Simulation summary

Crystal  Space group  Case  Theory  Result  measured
vanadium iron aluminum silicide VFe4AlSi2  R-3m  biaxially strained by -2.25% in the (10-10) plane, cell otherwise fixed  DFT (r2SCAN)  wavenumber of the lowest-lying optical phonon at the Brillouin zone centre (negative if imaginary) 221.8 cm^-1  -
strontium beryllium nitride SrBe2N2  I4/mcm  C incorporated on the N sublattice (C_N), growth conditions most conducive to defect formation  r2SCAN with HSE06 band edges  formation energy at the VBM for charge state +1 0.86 eV; formation energy at the VBM for charge state 0 1.62 eV; formation energy at the VBM for charge state -1 3.60 eV  -
Na2MgO2  P21/c  -  r2SCAN shifted to the HSE06 gap  n(0) 1.62; ε_∞ 2.61; refractive index n (λ = 589 nm) 1.65; long-wavelength refractive-index anisotropy 0.011; birefringence Δn at 589 nm 0.012; constringence 25  -
Cd4Te3S  Pmm2  -  r2SCAN+rVV10  shear modulus of elasticity 14 GPa; Young's modulus (Y) 38 GPa  -
barium ruthenium arsenide BaRuAs  P4/nmm  -  hybrid DFT (HSE06)  heat of formation -0.8 eV per atom  -
Mg2Si2As3P  C2  hole carriers  r2SCAN + spin-orbit coupling  largest ratio of power factor to scattering time at 300 K with a thermopower of at least 100 μV/K in magnitude 17 ×10¹⁰ W/(m K² s)  -
WMnSiS6  P21/c  -  r2SCAN+rVV10  heat of formation -0.8 eV per atom  -
LaCrO3(100) (Pnma) with a CuAlSe2(110) (I-42d) overlayer  -  -  r2SCAN+rVV10 with HSE06 band edges  valence band offset of CuAlSe2 with respect to LaCrO3 1.68 eV; conduction band offset of CuAlSe2 with respect to LaCrO3 -0.416 eV  -
magnesium molybdenum fluoride MgMoF6  R-3  -  hybrid DFT (HSE06)  calculated electronic band gap 2.3 eV  -
protoamphibole Mg7Si8O22F2  -  -  DFT (r2SCAN)  number of electrons in occupied 3p states per Si atom 0.9; occupied Si 3p band centre relative to the VBM -4.43 eV; number of electrons in occupied 2p states per O atom 5.3; occupied O 2p band centre relative to the VBM -2.59 eV; number of electrons in occupied 2p states per F atom 5.8; occupied F 2p band centre relative to the VBM -3.35 eV  -
HfRe2  P63/mmc  (10-13) surface  DFT (r2SCAN)  surface energy σ 3.1 J m-2  -
BaCuO2  P4/mmm  -  DFT (r2SCAN)  minimum copper–oxygen bond distance d_min 1.98 Å; minimum barium–oxygen bond distance d_min 2.76 Å  -
Sc-Rh-Pt compound Sc4Rh2Pt  R-3m  -  DFT (r2SCAN)  plasma frequency 4.05 eV; r.m.s. Fermi speed 4.82 ×10⁵ m/s; product of electrical resistivity ρ and carrier mean free path λ 14.9 ×10⁻¹⁶ Ω m²; smallest principal plasma frequency 4.05 eV; Drude plasma energy (maximum over directions) 4.06 eV; resistivity × MFP along the best axis 14.6 ×10⁻¹⁶ Ω m²  -
rubidium chloride RbCl3  R-3m  keeping the KCl3 lattice  DD-r2SCANH  calculated lowest direct band-gap energy E_dir 6.319 eV  -
cadmium mercury tin sulfide Cd2HgSnS4  Pmm2  -  PET-OMat-S (machine-learned potential)  wavenumber of the lowest-lying optical phonon at the Brillouin zone centre (negative if imaginary) 22.79 cm^-1  -
In2Ga2BN5  Imm2  -  hybrid DFT (HSE06)  heat of formation -0.1 eV per atom  -
HfTl2Sb2O6  C2/m  -  r2SCAN+rVV10  volume 17 A^3/atom  -
Ti-Ag compound Ti2Ag  I4/mmm  -  DFT (PBEsol)  density of states N(E) averaged over approximately E_F ± 0.2 eV 0.718 states/eV per atom; average v_F 3.233 10⁵ m/s  -
Sb2Te2Se(0001) (R-3m)/TbVO4(100) (I41/amd)  -  -  r2SCAN+rVV10  work of separation 0.316 J m-2; smallest cross-interface atomic separation 3.13 Å; dipole potential step across the interface -0.163 eV  -
CdGaAsS  Pmn21  -  DFT (r2SCAN)  heat of formation -0.6 eV per atom  -
Sr4Nb3O14P  P1  -  DFT (r2SCAN)  linear pressure coefficient of E_g -65.4 meV/GPa; calculated band gap volume deformation potential 5.76 eV; calculated rate of change of the minimum vertical gap with the natural logarithm of volume 3.16 eV; bulk modulus (K) 88.0 GPa  -
barium palladium phosphide Ba3Pd4P4  Pmmm  -  DFT (r2SCAN)  volume 22 A^3/atom  -
Ca-Mg-Cu compound Ca4Mg3Cu2  C2/m  -  DFT (r2SCAN)  incompressibility 29 GPa  -
CdSiO3  C2/c  -  hybrid DFT (HSE06)  calculated electronic band gap 4.5 eV  CdSiO3 (P21/c): band gap 5.1 eV (powder, 10 K, synchrotron UV-VUV luminescence excitation edge)